Calculated properties

crystal; space group; system; observed; functional; remark; calculated energy band gap [eV]
MgW0.1Mo0.9O4; P2/c, #13; random substitutional alloy; -; hybrid DFT (HSE06); -; 4.00
Zr2TiS3Cl3; P2/c, #13; -; -; r2SCAN+rVV10; -; 0.14
HfZrZnN; Amm2, #38; (1+1) SL; -; SG4; -; 0.00
RePd2PtO6; Cmmm; -; -; hybrid DFT (HSE06); doubtful: it relaxed to a cell whose proportions differ from the given one's by over 8%; 0.00
ScY2Ga2N5; Imm2, #44; -; -; vdW-DF-C09; -; 1.00
S; P212121; -; S (Fddd): band gap = 2.65 eV (direct); hybrid DFT (HSE06); -; 2.54
ThNiIn; P-62m, #189; -; -; r2SCAN+rVV10; -; 0.00
Nb2V2CN3(11-20) surface; P3m1, #156; film thickness 5.8 Å; -; r2SCAN+D3(BJ); -; 0.00
PbSi6CGe6; Cm, #8; (001) plane strained biaxially by +1%, remaining dimensions unchanged; -; hybrid DFT (HSE06); -; 0.00
Al5P2Sb3; R3m; on the lattice of Ga5P2Sb3; -; hybrid DFT (HSE06); -; 1.06
CaNi2GeSi; P4/nmm, #129; -; -; HISS; -; 0.00
RuAsSe; P21/c, #14; -; -; CAM-B3LYP; -; 3.83
Ba4SbBr3; P2/c, #13; -; -; hybrid DFT (HSE06); -; 0.00
C8H8Cl3N3O4S2; P-1; -; -; hybrid DFT (HSE06); -; 4.31
Ca2PtGaN; P4/mmm, #123; -; -; DFT (r2SCAN); -; 0.00
InGa3As2N2; Pm, #6; -; -; DFT (LDA); -; 0.00
Cr3ReO8; P-3m1, #164; -; -; hybrid DFT (HSE06); -; 0.74
Ba3SnO; Imma, #74; -; -; r2SCAN+rVV10; -; 0.00
CaCu9Cd2(100) surface; P4/mbm, #127; film thickness 4.1 Å; -; hybrid DFT (HSE06); -; 0.00
SrCuF6; R-3m, #166; -; -; DFT (r2SCAN); -; 0.00
BaRhAsO6; P312, #149; -; -; DFT (r2SCAN); -; 0.31
RaPdF4; Cmc21, #36; -; -; hybrid DFT (HSE06); -; 3.73
Ru4IrCo; P3m1; -; -; PBEsol+SOC; -; 0.00
Rh3Ni3Ru2Al8; P4/mmm; +1% biaxial strain in the (001) plane; -; HISS; -; 0.00
Mg4ZnIn5(110) surface; P4/mmm, #123; film thickness 4.5 Å; -; DFT (r2SCAN); -; 0.00
BaZrN2; P4/nmm, #129; -; band gap = 1.97 eV (polycrystal, optical absorption edge); hybrid DFT (HSE06); -; 2.10
PtPdTe3S; P3m1; -; -; HSE06+D3(BJ); -; 0.00
BaPb2SnTe4; P2/m, #10; -; -; DD-RSH-CAM; -; 0.94
SnAl2C; R-3m, #166; -; -; MS2; -; 0.00
Li2Lu2Pd2SiGe; R3m, #160; -; -; DFT-PBEsol; -; 0.53
MgZnO2; C2/m, #12; -; Mg0.5Zn0.5O (alloy): band gap = 4.5 eV (film, metastable solid solution); HSEsol; -; 3.93
Ru2PtAl3; P4/mmm; -; -; DFT (r2SCAN); -; 0.00